M-type LuTaO4 [C2/c] by r2SCANh => theoretical band gap 5.53 eV
La3Cd2Hg [P-3m1] by TPSS => theoretical band gap 0.00 eV
zinc-blende BP [F-43m], -3% biaxial strain in the (111) plane by PBE0 => theoretical band gap 2.59 eV; vs expt.: unstrained BP (F-43m): band gap = 2.0 eV (298 K)
BaSi2O2N2 [Cmc21] by HSE06 hybrid DFT => theoretical band gap 4.47 eV; vs expt.: BaSi2O2N2 (phase not stated): band gap = 6.6 eV
PbGaI₅ [P4/n, tetragonal] by HSE06 hybrid DFT => theoretical band gap 2.47 eV
Cs₂BiO₂I [C2/m, monoclinic] by r2SCANh => theoretical band gap 2.51 eV
K₃CuC₄ [P4₂/mcm, tetragonal] by r2SCAN meta-GGA => theoretical band gap 2.68 eV
GaAlO3 [R3m] by GW (G₀W₀@PBE) => theoretical band gap 5.05 eV; vs expt.: GaAlO3 (alloy, R-3c): band gap = 6.45 eV (film, XPS energy-loss onset)